Simulation summary

Calculations on rock-salt SrO [Fm-3m] (at 3 GPa) with DFT-LDA yield a volume per atom of 16 Å3/atom. Experimentally, SrO (Fm-3m) at ambient pressure has a volume of 17.19 Å³/atom (298 K, diffraction).